DFT results

| crystal | symmetry | case | theory | remark | result | lab value |
|---|---|---|---|---|---|---|
| perovskite KMgF3 | Pm-3m | - | GGA-PBEsol | - | lowest zone-centre optic mode frequency (negative when imaginary) 143.2 cm⁻¹; average lattice thermal conductivity at room temperature 6.033 W/(m K); mean κ_lat of the monoisotopic crystal at room temperature 6.082 W/(m K) | thermal conductivity = 10 W/(m K) (295 K) |
| cubic AlN | Fm-3m | - | GGA-PBEsol | - | bulk modulus 262 GPa | bulk modulus = 221 GPa (rock-salt, high-pressure phase, zero-pressure value, energy-dispersive XRD) |
| KPtSc2Te6 | R-3m | element: Te | r2SCAN, initial state alone | - | site-averaged Te 3d5/2 BE (initial-state approximation) 571.56 eV; site-to-site spread (max − min) of Te 3d5/2 binding energies in the initial-state approximation 1.75 eV | - |
| orthorhombic AlB4Cr4 | Immm | - | r2SCAN, for the best-conducting or the mean polarisation | above a zero of ε1 at 0.51 eV that is too damped to count | lowest plasmon energy for the most conductive or the average polarisation 12.91 eV | - |
| BaSnF4 | P4/nmm | sheet, 1 layer | PBEsol+D3(BJ) | - | energy of cleavage 0.55 J m-2 | - |
| La2ThO4Cl2 | I4/mmm | - | r2SCAN meta-GGA | - | theoretical density 6.65 g/cm³; decomposition energy ΔE_d (compound minus competing phases) 9 meV/atom; cohesive energy per atom 6.81 eV/atom | - |
| hexagonal Co5Ga6Sr | P6/mmm | double counting: fixed, kelvin: 600 | PBEsol+DMFT at 600 K with a fixed double counting | - | magnetic-ion contribution to the states at the poorer edge of the DMFT gap (0 if there is no gap or a wide band sets it) 0.0 % | - |
| ZrC | Fm-3m | on the lattice of TaC | GGA-PBEsol | - | intrinsic resistivity at 300 K 7.5 micro-ohm cm | unstrained ZrC (fcc, Fm-3m): resistivity = 63.4 μΩ cm |
| orthorhombic LiMgPd | Cmmm | spin-unpolarized | r2SCAN meta-GGA | - | cell volume per atom 15.8 Å^3/atom | - |
| (110)-oriented cubic Ag2GeLi surface | Fm-3m | d_slab = 11.4 Å | DFT-LDA | - | vacuum work function 4.51 eV | - |
| Ca2NI | R-3m | - | r2SCAN+rVV10 | - | cell volume per atom 22.4 Å^3/atom | - |
| Fe4V2O11 | P321 | - | r2SCAN+rVV10 | - | computed E_g^dir 1.34 eV | - |
| Nb2Ni | I4/mcm | - | r2SCAN meta-GGA | - | net magnetic moment μ 0.00 Bohr magnetons per atom | - |
| K2SrTa2O7 | I4/mmm | - | HSE06 hybrid DFT | - | computed E_g^dir 4.13 eV; theoretical density 6.15 g/cm³; decomposition energy ΔE_d (compound minus competing phases) -43 meV/atom | - |
| orthorhombic LaNi4Rh | Cmmm | - | r2SCAN meta-GGA | - | cell volume per atom 14.7 Å^3/atom | - |
| BaUO4 | R-3m | - | r2SCAN+rVV10 | - | theoretical density 8.21 g/cm³; decomposition energy ΔE_d (compound minus competing phases) 64 meV/atom; cohesive energy per atom 6.69 eV/atom | BaUO4 (orthorhombic, Pbcm): density = 7.56 g/cm³ (298 K) |
| tetragonal AuLaSb2 | P4/nmm | - | anisotropic Eliashberg theory in PBEsol | - | anisotropic Eliashberg T_c 1.3 K | superconducting temperature = 0.64 K (in the charge-density-wave state, by resistivity, specific heat and susceptibility) |
| (11-20)-oriented trigonal ordered Ga0.5Al0.5N surface | P3m1 | d_slab = 6.3 Å | PBE0@PBE | - | computed bandgap energy 4.13 eV | - |
| LiHf2AsS3 | P21/m | - | r2SCAN meta-GGA | - | net magnetic moment μ 0.00 Bohr magnetons per atom | - |
| TlCoO2 | I-42d | - | r2SCAN+U | - | theoretical density 7.79 g/cm³; decomposition energy ΔE_d (compound minus competing phases) 153 meV/atom | - |
| rhombohedral O3YbZr | R-3 | - | r2SCAN meta-GGA | - | theoretical density 7.60 g/cm³; decomposition energy ΔE_d (compound minus competing phases) 34 meV/atom; cohesive energy per atom 6.79 eV/atom | - |
| tetragonal BaFSbZn | P4/nmm | - | GGA-PBEsol | - | lowest zone-centre optic mode frequency (negative when imaginary) 32.09 cm⁻¹ | - |
| tetragonal Mg2O3Zn | I4/mmm | under biaxial strain of +0.75% in the (001) plane | PET-OMat-S (machine-learned potential) | - | strain energy per atom 0.861 meV/atom; mean in-plane normal stress in the tension-positive convention 1.833 GPa | - |
| scheelite-type IO4Rb | - | - | HSE06 hybrid DFT | - | computed E_g^dir 4.35 eV | - |
| (11-20)-oriented trigonal PtTe2 surface | P-3m1 | d_slab = 8.1 Å | PET-MAD-S 1.6 (machine-learned potential) | - | E_surf 0.83 J m-2 | - |
| tetragonal BaSe3 | P-421m | [100] axis strained uniaxially by -3% | GGA-PBEsol | - | computed bandgap energy 0.79 eV | unstrained BaSe3 (P-421m): band gap = 1.6 eV (powder, optical absorption edge) |
| hexagonal GaN | - | - | GW (G₀W₀@PBE) | - | computed minimum direct energy gap 3.119 eV | band gap = 3.5 eV (wurtzite) |
| Cu4IBr3 | P-43m | - | GGA-PBEsol | doubtful | ε_∞ (isotropic average) 7.142; directionally averaged long-wavelength refractive index 2.672 | - |
| monoclinic Ca6Ge2S5Se3 | Pm | - | a calculation of effective masses (r2SCAN on HSE06's structure, without spin-orbit coupling) | - | splitting between the top two valence bands at the VBM 0.60 eV; closest approach in energy of the next band to the lowest conduction band in the vicinity of the CBM 0.05 eV; smallest energy separation to the next band among states near the valence band maximum 0.23 eV | - |
| trigonal NaO6ReSi | P312 | - | r2SCAN meta-GGA | - | theoretical density 5.25 g/cm³; decomposition energy ΔE_d (compound minus competing phases) 240 meV/atom; cohesive energy per atom 5.46 eV/atom | - |
| MgO | Fm-3m | - | LAK | - | electron effective mass m* 0.37 m_e | - |
| SbTeCl9 | P63 | - | HSE06 hybrid DFT | - | computed bandgap energy 3.17 eV | - |